DFT results

Crystal  Symmetry  System  Theory  Remark  Result  measured
ZnSr2O3  Pnma  biaxially strained by +1% in the (100) plane  r²SCAN  -  a-axis length 7.162 Å; lattice parameter b 3.520 Å; unit-cell parameter c 14.06 Å; D_calc 5.409 g/cc; average nearest-neighbour interatomic distance 2.166 Å; minimum first-shell coordination distance d_min of O 1.957 Å  -
Mg4KPAs2  P4/mmm  external pressure of 3 GPa  HSE06  -  a-axis length 4.301 Å; unit-cell parameter c 9.827 Å; D_calc 2.897 g/cc; average nearest-neighbour interatomic distance 2.708 Å; minimum first-shell coordination distance d_min of Mg 2.564 Å; longest center-to-vertex distance in the Mg coordination polyhedron 2.682 Å  -
C34H28N4  C2/m  -  r2SCAN+D3(BJ)  -  a-axis length 19.11 Å; unit-cell parameter c 12.62 Å; D_calc 1.282 g/cc; average nearest-neighbour interatomic distance 1.165 Å; lattice angle β of the conventional cell 127.4 degrees; minimum first-shell coordination distance d_min of N 1.154 Å  c = 12.88 Å (single crystal, 296 K, single-crystal X-ray diffraction, on the paper's own axes)
MnPdGa2  P4/mmm  -  GGA-PBEsol  not the ground state  a-axis length 2.780 Å; unit-cell parameter c 6.973 Å; D_calc 9.271 g/cc; average nearest-neighbour interatomic distance 2.604 Å  -
GaYBa2Te5  Cmc2_1  -  SCAN  -  a-axis length 4.485 Å; lattice parameter b 20.439 Å; unit-cell parameter c 14.218 Å  a = 4.441, b = 20.035, c = 14.053 Å (153 K, diffraction, on the paper's own axes)
CsB3O5 (caesium triborate)  P2_12_12_1  -  HSE06+D3  -  a-axis length 5.996 Å; lattice parameter b 8.419 Å; unit-cell parameter c 9.499 Å  a = 6.213, b = 8.521, c = 9.17 Å (diffraction, on the paper's own axes)
wurtzite-stannite CdLi2GeS4  -  -  AM05  -  a-axis length 7.739 Å; lattice parameter b 6.880 Å; unit-cell parameter c 6.398 Å  a = 7.737, b = 6.85, c = 6.369 Å (single crystal, 295 K, single-crystal X-ray diffraction, on the paper's own axes)
NbSn2  Fddd  -  r²SCAN  -  a-axis length 5.702 Å; lattice parameter b 9.869 Å; unit-cell parameter c 19.21 Å; D_calc 8.119 g/cc; average nearest-neighbour interatomic distance 2.890 Å; shortest distance between tin and a neighbouring atom 2.870 Å  a = 5.626, b = 9.874, c = 19.116 Å (diffraction, on the paper's own axes), density 8.08 g/cm³
ScGaAl2N4  P-42m  -4.5% uniaxial strain along [001]  r²SCAN  -  a-axis length 4.597 Å; unit-cell parameter c 4.366 Å; D_calc 4.044 g/cc; average nearest-neighbour interatomic distance 1.934 Å; minimum first-shell coordination distance d_min of Ga 1.969 Å; longest center-to-vertex distance in the Ga coordination polyhedron 1.969 Å  -
InF3 (indium trifluoride)  R-3c  -  vdW-DF3-opt2  -  a-axis length 5.205 Å; unit-cell parameter c 14.746 Å  a = 5.419, c = 14.43 Å (VF3 type)
cubic zinc telluride  -  substitutional Rh impurity at the Zn site, sublattice concentration 1/16  GGA-PBEsol  -  a-axis length 6.058 Å; ⟨d⟩ from the doped site to its 4 NNs 2.587 Å; volume change per atom -0.362 %  -
Al3In3PAs5  P1  -  r²SCAN  -  a-axis length 4.138 Å; lattice parameter b 8.260 Å; unit-cell parameter c 9.269 Å  -
skutterudite rhodium triphosphide  -  -  r²SCAN  -  a-axis length 8.027 Å  a = 7.996 Å (D02, powder, X-ray diffraction)
Pt2Ta2Se5Te3  P3m1  -  r2SCAN+D3(BJ)  -  a-axis length 3.694 Å; unit-cell parameter c 24.37 Å  -
TiErSi  P4/nmm  biaxially strained by +1.6% in the (110) plane  GGA-PBEsol  -  a-axis length 3.999 Å; unit-cell parameter c 7.648 Å; D_calc 6.606 g/cc; average nearest-neighbour interatomic distance 2.753 Å; minimum first-shell coordination distance d_min of Si 2.674 Å; longest center-to-vertex distance in the Si coordination polyhedron 3.280 Å  unstrained TiErSi (P4/nmm): a = 4.003 Å (powder X-ray diffraction)
Ni2GeO4 (nickel orthogermanate)  Fd-3m  -  HSE06  -  a-axis length 8.228 Å; D_calc 6.057 g/cc; average nearest-neighbour interatomic distance 1.857 Å; minimum first-shell coordination distance d_min of Ge 1.775 Å; longest center-to-vertex distance in the Ge coordination polyhedron 1.775 Å  a = 8.216 Å (spinel)